{"formula": "hexagonal BaCuBi(10-12) surface", "sg": "#194", "xc": "r2SCAN meta-GGA", "γ_surf [J m-2]": 0.58}
{"formula": "monoclinic LaTaSiO6", "sg": "#15", "xc": "DFT (PBE)", "average volume per atom [Å^3/atom]": 13.7}
{"formula": "orthorhombic BaZrO3", "sg": "#74", "xc": "HSE06 hybrid DFT", "calculated energy gap [eV]": 4.74, "experiment": "BaZrO3 (cubic perovskite, Pm-3m): band gap = 4.74 eV (UV-visible transmittance)"}
{"formula": "tetragonal ZrMnIr2", "sg": "#123", "xc": "r2SCAN meta-GGA", "shear elastic modulus [GPa]": 94, "Young's modulus [GPa]": 247}
{"formula": "triclinic NaFe2F6", "sg": "#1", "xc": "r2SCAN+U", "mass per unit volume [g/cm3]": 3.49, "energy above the lowest-energy combination of other phases [meV per atom]": 26}
{"formula": "AlGaO3", "sg": "R3c", "case": "+1% uniaxial strain along [0001], other dimensions held", "xc": "DFT-LDA", "harmonic mean of the directional hole effective masses [mₑ]": 1.435, "elastic strain energy [meV per atom]": 0.985, "σ (uniaxial, tension positive) [GPa]": 4.080}
{"formula": "trigonal Pb2SnS2Se", "sg": "#164", "xc": "DFT (PBEsol)", "elastic stiffness c44 [GPa]": 50.55, "Poisson's ratio (Voigt–Reuss–Hill average)": 0.264, "isotropic aggregate VP [km s⁻¹]": 3.732, "transverse acoustic velocity vT in polycrystalline form [km s⁻¹]": 2.113, "ΘD (elastic) [K]": 236.5}
{"formula": "trigonal NbMo2", "sg": "#164", "xc": "DFT (PBEsol)", "minimum optical phonon frequency ω_min at the Γ point (imaginary modes negative) [cm-1]": 204.0, "phonon-induced electrical resistivity parallel to the basal plane at 300 K [micro-ohm cm]": 4.275, "phonon contribution to the c-axis resistivity at 300 K [micro-ohm cm]": 4.171, "electron-phonon coupling strength λ": 0.275, "electron mean free path at 300 K [nm]": 17.32}